First-principles data

Within rMS-RPBEl, CdPbSe₂ [#123] is found to have a density of states within about 0.4 eV of the Fermi level of 0.170 states/eV per atom and an energy of mixing from PbSe and CdSe in the Fm-3m structure of 49.91 meV/atom. Pt8NaNi23 [P4/mmm] was studied in r2SCAN+rVV10, where its density of states within about 0.4 eV of the Fermi level equals 1.074 states/eV per atom, its spin polarisation near the Fermi level equals -70.53 % and its largest spin moment on one atom equals 0.989 μB. Al at the Pt position (AlPt) in Fe₂CoPt [#187] (25% Al doping) was studied in DFT (PBEsol), where its density of states within about 0.4 eV of the Fermi level equals 1.175 states/eV per atom, its spin polarisation near the Fermi level equals -40.57 %, its net spin moment of the cell equals 27.25 μB and its largest spin moment on one atom equals 2.538 μB. A neutral Mo-site vacancy (v_Mo) (site 2 of 3) in Mo₃VS₆Se₂ [#156] (calculated in a cell of 36 atoms) was studied in rVV10, where its density of states within about 0.4 eV of the Fermi level equals 0.370 states/eV per atom, its spin polarisation near the Fermi level equals -14.74 %, its net spin moment of the cell equals 2.487 μB and its largest spin moment on one atom equals 0.767 μB. Ni₅Si [#65] was studied in AM05, where its density of states within about 0.4 eV of the Fermi level equals 1.161 states/eV per atom, its spin polarisation near the Fermi level equals -15.73 % and its largest spin moment on one atom equals 0.182 μB. Within HSE06 hybrid DFT, NiWSe₄ [#13] (remark: doubtful: a missing or small moment may come from starting with too little spin, or none) is found to have a density of states within about 0.4 eV of the Fermi level of 0.464 states/eV per atom. A neutral Ru antisite on the Sc site (RuSc) in ScRu₂Ge₂ [#139] (calculated in a cell of 25 atoms) was studied in optB88-vdW, where its density of states within about 0.4 eV of the Fermi level equals 0.600 states/eV per atom. Within DFT (PBEsol), δ-AuSn [#194] is found to have a density of states within about 0.4 eV of the Fermi level of 0.337 states/eV per atom, a shear modulus (Hill average) of 23.29 GPa, a Young's modulus (Hill average) of 64.33 GPa, an elastic constant C11 of 111.0 GPa, an elastic constant C12 of 82.93 GPa and an elastic constant C13 of 65.77 GPa. Measurements on it find a Young's modulus of 87 GPa (nanoindentation). Within r2SCAN+SOC, PdAu₃ [#25] is found to have a density of states within about 0.4 eV of the Fermi level of 0.355 states/eV per atom. TaFePt₂ [#139] (↑↑↓) was studied in r2SCAN meta-GGA (remark: doubtful: the average over energy may be far from the value at the Fermi level itself, and can even change the other way), where its density of states within about 0.4 eV of the Fermi level equals 0.528 states/eV per atom. A neutral N interstitial in Sr3PtSn3 [P-1] (28-atom cell) was studied in r2SCAN meta-GGA, where its density of states within about 0.4 eV of the Fermi level equals 0.406 states/eV per atom. MgLa3Bi5 [P63/mcm] was studied in DFT-LDA, where its density of states within about 0.4 eV of the Fermi level equals 0.573 states/eV per atom. Within r2SCAN meta-GGA, a neutral Hf-on-Cu antisite (site 4 of 4) in HfCu8In3 [P3m1] (36-atom cell) is found to have a density of states within about 0.4 eV of the Fermi level of 0.378 states/eV per atom. Within rVV10, WVS₂Se₂ [#1] is found to have a density of states within about 0.4 eV of the Fermi level of 0.575 states/eV per atom. Bi₄SiS₄ [#9] was studied in r2SCAN meta-GGA, where its density of states within about 0.4 eV of the Fermi level equals 0.327 states/eV per atom. L12 PtNi₃ was studied in r2SCAN meta-GGA, where its density of states within about 0.4 eV of the Fermi level equals 1.159 states/eV per atom, its spin polarisation near the Fermi level equals -71.59 % and its largest spin moment on one atom equals 0.852 μB. Within DFT (PBEsol), a neutral Ag vacancy (14-fold site) in SrAg9Zn3 [P-1] (26-atom cell) is found to have a density of states within about 0.4 eV of the Fermi level of 0.336 states/eV per atom. Within rev-vdW-DF2, a neutral La-on-Rh antisite in La2RhSi3 [P6/mmm] (24-atom cell) is found to have a density of states within about 0.4 eV of the Fermi level of 0.461 states/eV per atom. Ge substituting for Se in 2H-NbSe2 [P63/mmc] (1 in 16) was studied in GFN1-xTB (tight binding) (remark: doubtful: the cells may differ in a second way, such as a distortion that only some of them made, so their differences needn't come from the stated change), where its density of states within about 0.4 eV of the Fermi level equals 0.948 states/eV per atom. Within DFT (PBEsol), Sn4Ge3Si3 [R3m] is found to have a density of states within about 0.4 eV of the Fermi level of 0.169 states/eV per atom. Au₃CuIn₂ [#99] was studied in r2SCAN+SOC, where its density of states within about 0.4 eV of the Fermi level equals 0.320 states/eV per atom. Y at the La position (YLa) (next to 1 Bi, 3 Sb and 2 Te) in La₆BiSb₃Te₂ [#2] (substituted fraction x = 1/18) was studied in r2SCAN+SOC, where its density of states within about 0.4 eV of the Fermi level equals 0.380 states/eV per atom. ordered Zr₁.₅Ti₀.₅VC₃ [#156] was studied in optPBE-vdW, where its density of states within about 0.4 eV of the Fermi level equals 0.372 states/eV per atom. Within HSE06 hybrid DFT, CoPtGeSi [#26] is found to have a density of states within about 0.4 eV of the Fermi level of 0.137 states/eV per atom. Within DFT (PBEsol), Ta₄AlSi [#124] is found to have a density of states within about 0.4 eV of the Fermi level of 0.595 states/eV per atom. Within WC, SrPt2Al9 [P6/mmm] (on the lattice of SrCo2Al9) is found to have a density of states within about 0.4 eV of the Fermi level of 0.339 states/eV per atom. Within r2SCAN+D3(BJ)+SOC, As at the Sn position (AsSn) (site 3 of 3) in AuCu₇Sn₈ [#10] (substituted fraction x = 1/16) is found to have a density of states within about 0.4 eV of the Fermi level of 0.323 states/eV per atom. Ti₂Co₃Ga [#164] was studied in MS-PBEl, where its density of states within about 0.4 eV of the Fermi level equals 0.353 states/eV per atom, its spin polarisation near the Fermi level equals 81.95 % and its largest spin moment on one atom equals 1.145 μB. Within revTPSS, SrPd₄O₈ [#166] (under biaxial strain of +3% in the (0001) plane) (remark: doubtful: the average over energy may be far from the value at the Fermi level itself, and can even change the other way) is found to have a density of states within about 0.4 eV of the Fermi level of 0.735 states/eV per atom. K at the La position (KLa) in LaYIn₆ [#123] (substituted fraction x = 1/4) was studied in r2SCAN+SOC, where its density of states within about 0.4 eV of the Fermi level equals 0.449 states/eV per atom. Ag at the Pt position (AgPt) in PtTe₂ [#164] (substituted fraction x = 1/9) was studied in HSE06 hybrid DFT, where its density of states within about 0.4 eV of the Fermi level equals 0.312 states/eV per atom. Within HSEsol, a neutral Au vacancy (site 2 of 2) in YPtAu2 [I-4m2] (36-atom cell) is found to have a density of states within about 0.4 eV of the Fermi level of 0.282 states/eV per atom.